DFT results

[r2SCAN+rVV10] C6H4MoN6O8Zn2 [I-42m, tetragonal]: average self-force constant of Zn = 174 N/m, average self-force constant of Mo = 1005 N/m, average self-force constant of C = 813 N/m, average self-force constant of O = 336 N/m, average self-force constant of N = 740 N/m, average self-force constant of H = 231 N/m
[r²SCAN] GaCuCoLa2 [P21/m, monoclinic]: mass per unit volume = 6.80 g cm⁻³
[r²SCAN] V3FeS6 [R-3, rhombohedral]: magnetic polarization J = 0.068 T, spin polarisation P(E_F) = 100 %
[the RPA on a reaction (on r2SCAN's orbitals)] Na2HgTe2 [Ibam]: RPA energy released on O2 uptake = 4.52 eV per molecule
[r²SCAN] Co2La [R3m, rhombohedral]: elastic constant C11 = 136 GPa, elastic constant C12 = 80.2 GPa, elastic constant C13 = 39.6 GPa, elastic constant C33 = 117 GPa, elastic constant C44 = 27.6 GPa, elastic constant C14 = 6.2 GPa
[r²SCAN] Zn4NbTi [F-43m, cubic], Ag incorporated on the Zn sublattice, 1 out of 16: electronic density of states near the Fermi level (within about 0.4 eV) = 0.962 states/eV per atom
[r²SCAN] CuRhHf2 [P4/mmm, tetragonal]: elastic shear modulus = 47.5 GPa, Young's modulus (Y) = 130 GPa, lateral contraction ratio ν = 0.37, mass per unit volume = 12.8 g cm⁻³, bulk modulus B = 165 GPa, Ranganathan–Ostoja-Starzewski anisotropy index = 0.50
[r²SCAN] Pd2Sr2Si [Fdd2, orthorhombic]: Pd–Si nearest-neighbor distance = 2.48 Å, Sr–Pd nearest-neighbor distance = 3.12 Å
[r2SCAN+rVV10] AgSeO3 [C2/m, monoclinic]: hole DOS mass m_dh = 5.3 m_0, effective density of states at the valence band edge at room temperature = 3.1e+20 cm^-3, spacing between the uppermost valence band and the next one of like spin = 0.04 eV
[PET-OMAD-S (machine-learned potential)] Ga4PdSc5(110) surface [P4/mmm, tetragonal], film thickness 9.4 Å: surface formation energy = 1.29 J/m2
[r²SCAN] TiMg4N4(001) surface [P-1, triclinic], top layer a half layer of Mg, then N, from the bulk band edges: surface ionization potential = 4.25 eV
[r²SCAN] CuRh3Y2Si4 [P-4m2, tetragonal]: bandwidth of hyperbolic dispersion = 0.00 eV, average interband ε₂ between 800 and 2500 nm = 43
[r2SCAN+rVV10] a-Ta0.37Hf0.36Sc0.27O2.05 (remark: a learned potential made the glass): dens. = 7.48 g cm⁻³
[PBEsol] W2NiLa2Sr2O12 [R-3m, rhombohedral]: largest single-site spin moment (m_max) = 1.511 Bohr magnetons [measured: W2NiLa2Sr2O12 (R-3): ordered moment 1.84 μB (for Ni, 1.7 K, neutron powder diffraction)]
[r²SCAN] Ni2Eu [Fd-3m, cubic]: plasma energy ħω_p = 3.08 eV, Fermi velocity v_F (rms) = 2.18 ×10⁵ m/s, bulk resistivity × electron mean free path = 12.4 ×10⁻¹⁶ Ω m², transport spin polarization = 12 %
[r2SCAN+rVV10] MgLa2N2I2 [I4/mmm, tetragonal]: E above hull = 8 meV/atom, cohesive energy of the solid = 4.84 eV/atom, mass per unit volume = 5.76 g cm⁻³, formation energy with SOC = -1.579 eV/atom
[r²SCAN] Ta7HoO19 [P-6c2, hexagonal]: B_0 = 202 GPa
[r2SCAN+U] Sr4Fe2WMoO12 [P-1]: E above hull = 1 meV/atom, mass per unit volume = 6.23 g cm⁻³
[r²SCAN] MnCu4 [I4/m]: ε_2^inter(3 eV) = 13, ε_2^inter(5 eV) = 6.1
[r²SCAN] ErS2 [P4/nmm, tetragonal]: elastic shear modulus = 49.8 GPa, Young's modulus (Y) = 128 GPa, lateral contraction ratio ν = 0.29, mass per unit volume = 6.69 g cm⁻³, bulk modulus B = 102 GPa, Ranganathan–Ostoja-Starzewski anisotropy index = 0.38
[PBEsol+D3(BJ)] MgHgTe2 [Pmn21], at 1 GPa: calculated minimum direct energy gap = 0.756 eV
[PET-MAD-S 1.6 (machine-learned potential)] TaNbGe2Si2 [Amm2]: lowest optical phonon frequency at Γ (imaginary shown as negative) = 134.2 1/cm
[HISS] Al2Fe [Fmmm, orthorhombic]: total magnetic moment per atom = 0.00 μ_B/atom
[r²SCAN] Sn2AlPd4Ca [R-3m, rhombohedral]: ε_2^inter(3 eV) = 6.8, ε_2^inter(5 eV) = 6.1